Simulation summary

## Ag7TaS6 [Pc], Ag vacancy, site 2a at 0.62 0.21 0.8, in the growth that favours it most
r²SCAN with HSE06 band edges results
E_form (EF at midgap): 0.24 eV

## CaMnF5 [C2/c]
r²SCAN+U results
incompressibility: 74 GPa

## ZrSe3 [Cmcm], at a pressure of 4 GPa
LDA results
theoretical electronic band gap: 0.0 eV
experiment: ZrSe3 (P21/m): optical gap 1.1 eV (for indirect transitions, at room temperature, from a Tauc plot of absorption, on a single crystal)

## TiSnO4 [Cmmm]
r2SCAN results
atomic volume: 11 Å³ per atom

## xenotime TmPO4
HSE06 results
remark: 4f levels left out
theoretical electronic band gap: 8.1 eV

## W4TiC5 [Amm2]
PBEsol results
theoretical electronic band gap: 0.0 eV

## KMnCrCl6 [P-31c]
r²SCAN+U+rVV10 results
distance to the convex hull: 18 meV atom⁻¹
D_calc: 2.53 g/cm3

## pyrochlore Sm2Zr2O7
the study of doping limits (r²SCAN, against HSE06's band edges) results
E_CBM − E_pin for n-type doping: 0.76 eV
EF − EV at the p-type doping limit: 1.35 eV